Task: estimate the r2SCAN meta-GGA result for Sr6Mg7H26 [C2/m, no. 12].
Answer: volume 11.8 Å³ per atom

Q: What does r2SCAN meta-GGA give for Zr4FeCo [I422, no. 97]?
A: The volume is 18.7 Å³ per atom.

Q: What does BEEF-vdW give for SrIrNiZn [R3m]?
A: The volume is 21.0 Å³ per atom.

Task: estimate the DFT-LDA result for LuSi [Cmcm].
Answer: volume 18.8 Å³ per atom

Task: estimate the r²SCAN+rVV10 result for CSe2 (carbon diselenide) [P6_3/mmc, no. 194].
Answer: volume 16.5 Å³ per atom

Q: What does r²SCAN+rVV10 give for Gd3SiSe2 [Immm]?
A: The volume is 24.9 Å³ per atom.

Q: What does rev-vdW-DF2 give for B2ClBr5 [Pm] (at 1 GPa)?
A: The volume is 26.9 Å³ per atom.

Task: estimate the r2SCAN meta-GGA result for Ba16Nb5N19 [P-1].
Answer: volume 21.2 Å³ per atom
Experiment gives it a volume of 20.94 Å³/atom (diffraction).

Q: What does r2SCAN meta-GGA give for Hf2Re3Fe [R-3m, no. 166]?
A: The volume is 16.5 Å³ per atom.

Task: estimate the r²SCAN+rVV10 result for CsGa3Se5 [P2_1/c, no. 14] (NM calculation).
Answer: volume 29.9 Å³ per atom

Task: estimate the DFT-LDA result for IrRhIn2 [P4/mmm, no. 123].
Answer: volume 16.1 Å³ per atom

Q: What does MACE-MPA-0 (machine-learned potential) give for NaCuC2 [P4/mmm] (+0.5% uniaxial strain along [100])?
A: The volume is 17.8 Å³ per atom.

Task: estimate the optB88-vdW result for CoZn5 [R32, no. 155].
Answer: volume 13.1 Å³ per atom

Q: What does r2SCAN meta-GGA give for Sr2Mg3In [R-3m, no. 166]?
A: The volume is 30.1 Å³ per atom.

Task: estimate the DFT (PBEsol) result for Ga3Al5As3Sb5 [R3m].
Answer: volume 26.6 Å³ per atom

Task: estimate the r2SCAN meta-GGA result for Ir2In5 [C2/c].
Answer: volume 20.7 Å³ per atom

Task: estimate the r2SCAN meta-GGA result for ErNi2B2 [C2/c, no. 15].
Answer: volume 11.8 Å³ per atom

Task: estimate the DFT-LDA result for CTe2 [Cmce] (at 4 GPa).
Answer: volume 21.4 Å³ per atom

Q: What does r2SCAN meta-GGA give for Hf4InC2As [P-6m2, no. 187]?
A: The volume is 16.7 Å³ per atom.

Task: estimate the r2SCAN meta-GGA result for Na8Cu5O10 [Cm, no. 8].
Answer: volume 13.0 Å³ per atom

Task: estimate the r2SCAN meta-GGA result for Y2Pd3AuGe4 [P-4m2].
Answer: volume 18.7 Å³ per atom

Task: estimate the r2SCAN meta-GGA result for Ca2AlTaO6 [R-3, no. 148].
Answer: volume 11.1 Å³ per atom

Task: estimate the MS-PBEl result for In3Al3PAs5 [P3m1, no. 156].
Answer: volume 25.6 Å³ per atom

Task: estimate the r2SCAN meta-GGA result for Hf2TiIr2In3 [Amm2, no. 38].
Answer: volume 19.0 Å³ per atom

Task: estimate the DFT (PBEsol) result for In2Al2PSb3 [P-4m2, no. 115].
Answer: volume 29.5 Å³ per atom

Q: What does r2SCAN meta-GGA give for Ba4Ni3CoS8 [Amm2]?
A: The volume is 22.6 Å³ per atom.

Q: What does rev-vdW-DF2 give for LaPdGa2Si [I4mm, no. 107]?
A: The volume is 19.8 Å³ per atom.

Q: What does r2SCAN meta-GGA give for UAuSb2 [P4/nmm]?
A: The volume is 24.7 Å³ per atom.

Task: estimate the r²SCAN+U result for AgNiAuO4 [Imma, no. 74].
Answer: volume 12.4 Å³ per atom

Task: estimate the AM05 result for La4Se3O4 [Amm2, no. 38] (-2.4% (010) biaxial strain).
Answer: volume 19.9 Å³ per atom
In experiments on unstrained La4Se3O4 (Amm2), the volume is 21.19 Å³/atom (diffraction).

Q: What does r²SCAN+rVV10 give for Ca4As3 [Pbam, no. 55]?
A: The volume is 25.5 Å³ per atom.
Measurements on it find a volume of 25.64 Å³/atom (150 K, diffraction).

Q: What does r2SCAN meta-GGA give for Sr5AgGa2 [I4/mcm]?
A: The volume is 35.7 Å³ per atom.